Calculations on CdHfF6 in R-3 with PBEsol yield a crystallographic density D$_x$ of 4.518 g/cm^3, an average nearest-neighbour interatomic distance of 2.021 Å, a unit cell dimension a of 5.942 Å, a lattice parameter c of 14.60 Å and a mean distance between the cadmium site and the 6 closest atoms of 2.221 Å. With r2SCAN, we obtain for tetragonal Mo$_3$ReSi$_8$ in P4/mmm a bulk modulus K of 225 GPa. Calculations on MgHgTe2 in I-42d with r2SCAN, on the structure from HSEsol yield a high-frequency dielectric constant calculated with r2SCAN of 7.56. With r2SCAN, we obtain for oxygen substituting for nitrogen in NbO-type MoN (1 in 12) a substitutional energy of -2.6 eV. With r2SCAN+rVV10, we obtain for amorphous Hf57Si35Mg8 oxide (remark: a learned potential made the glass; this method failed its lab check; its conductivities tend to be low) a k$_{AF}$ (T = 300 K) of 0.652 W m⁻¹ K⁻¹ and a D$_{th}$ at room temperature of 0.291 mm²/s. Calculations on tetragonal Mn$_2$Ni$_9$Ga in P4/mmm with r2SCAN yield an intraband plasma frequency of 4.92 eV, a √⟨v_F²⟩ of 4.49 ×10⁵ m/s, a ρ$_{0λ}$ product of 10.6 ×10⁻¹⁶ Ω m², an ω$_p$,min of 4.78 eV, a largest principal value of ω$_p$ of 4.99 eV and a ρλ product along the best axis of 9.91 ×10⁻¹⁶ Ω m². With LDA, we obtain for the (010) face of orthorhombic CaZn$_2$Sb$_2$ in Amm2 (12.9 Å film) (remark: doubtful: it includes the strain energy of another functional's geometry) an E$_{surf}$ of 0.6 J/m2. With r2SCAN, we obtain for Ni4CuAgAl2 in Cmmm a crystallographic density D$_x$ of 7.947 g/cm^3, an average nearest-neighbour interatomic distance of 2.500 Å, a unit cell dimension a of 5.399 Å, a b of 6.533 Å, a lattice parameter c of 5.452 Å and a mean separation ⟨d⟩ between copper and its 12 closest neighbors of 2.557 Å. With r2SCAN, we obtain for tetragonal LiMg$_4$V$_3$O$_{12}$ in I$\bar{4}$2d a formation energy from the elements of -2.8 eV atom⁻¹. With r2SCAN+U, we obtain for V2SiO4 in Pnma (at 300 K) a median mean free path of heat-carrying phonons of 86 nm, a κ-weighted median phonon speed of 3.9 km/s and a median lifetime of heat-carrying phonons of 19 ps. Calculations on MnP-type PdGe in Pnma with LAK yield a unit cell dimension a of 5.903 Å, a b of 3.565 Å and a lattice parameter c of 6.495 Å. Measurements on it find a = 5.782, b = 3.481, c = 6.259 Å (diffraction, on the paper's own axes). With r2SCAN + SOC, we obtain for Sc2CrAuC in P4/mmm an orbital magnetic moment of chromium with spins along the a axis of -0.041 Bohr magnetons. Calculations on the 99Ru Mössbauer spectrum of NbRuAs in F-43m with r2SCAN yield a Ru isomer shift relative to Ru metal of -0.22 mm/s and a quadrupole coupling eQV_zz at the Ru site of 0.00 mm/s. Calculations on rhombohedral Zn$_2$SiGeSe$_6$ in R3 (+0.75% uniaxial strain along [0001]) with r2SCAN+D3(BJ) yield a lowest zone-center optical phonon frequency (negative if imaginary) of 62.57 cm^-1. With r2SCAN, we obtain for orthorhombic AgZnSb in Aem2 an average Ag Bader charge of -0.02 e, an average Zn Bader charge of 0.32 e and an average Sb Bader charge of -0.30 e. Calculations on I41md NbAs(001) on Fm-3m Pt(111) with r2SCAN+rVV10 yield a smallest cross-interface atomic separation of 2.58 Å.